Simulation summary

1. Ir5Si3 (space group Pbam, #55): r2SCAN volume 13.7 Å^3/atom
2. La4SnAsSe2 (space group P2/m, #10): r²SCAN+rVV10 volume 30.4 Å^3/atom
3. ZrHfSe2Te2 (space group P2/m, #10), +3% uniaxial strain along [100]: r²SCAN+rVV10 volume 29.1 Å^3/atom
4. L12 PdCu3, -1% uniaxial strain along [001]: r2SCAN volume 12.4 Å^3/atom; vs lab value: unstrained PdCu3 (Pm-3m): volume 12.56 Å³/atom (diffraction)